Simulation summary

Q: What does DFT-r2SCAN give for BiLaSb₂O₈ in C2, No. 5?
A: The mean atomic volume is 13.7 Å³ per atom.

Task: estimate the PET-MAD-S 1.6 (machine-learned potential) result for the Ge_As defect (site 2 of 3) in ordered In₀.₅Ga₀.₅P₀.₅As₀.₅ in Pm, No. 6 (1 in 6).
Answer: ΔE_sub 1.28 eV

Q: What does WC give for δ-Ga₃Ni₅ (+1% uniaxial strain along [100])?
A: The mean atomic volume is 11.6 Å³ per atom.
Experimentally, unstrained Ga3Ni5 (Cmmm) has a volume of 11.92 Å³/atom (diffraction).

Task: estimate the r2SCAN+rVV10 result for nickel dichloride in Fd3̄m, No. 227.
Answer: largest local moment 1.59 μB, magnetic polarization J 0.40 T and energy change from FM to the most stable non-FM ordering 5 meV per magnetic atom
In the lab, NiCl2 (R-3m) shows an ordered moment of 2.11 μB (for Ni).

Q: What does GW (G₀W₀@PBE) give for zincblende cadmium(II) telluride in F4̄3m, No. 216 (-3% uniaxial strain along [111])?
A: The calculated E_gap is 1.28 eV.
In experiments on unstrained CdTe (F-43m), the band gap is 1.44 eV.

Q: What does DFT-r2SCAN give for the Ca-Zn-Al compound CaZnAl in Pnma, No. 62?
A: The magnetization M is 0.00 μB per atom.

Task: estimate the DFT-r2SCAN result for the Th-Rh-Ga compound ThRhGa in P6̄2m, No. 189.
Answer: magnetization M 0.00 μB per atom

Task: estimate the DFT (LDA) result for cobalt monogermanide in Pm3̄m, No. 221.
Answer: average DOS within approximately ±0.2 eV of the Fermi level 0.786 states/eV per atom, mean magnitude of the group velocity on the Fermi surface 3.137 10⁵ m/s, near-EF spin polarization -47.78 %, GH 32.08 GPa, modulus of elasticity (Hill average) 90.91 GPa and c11 222.2 GPa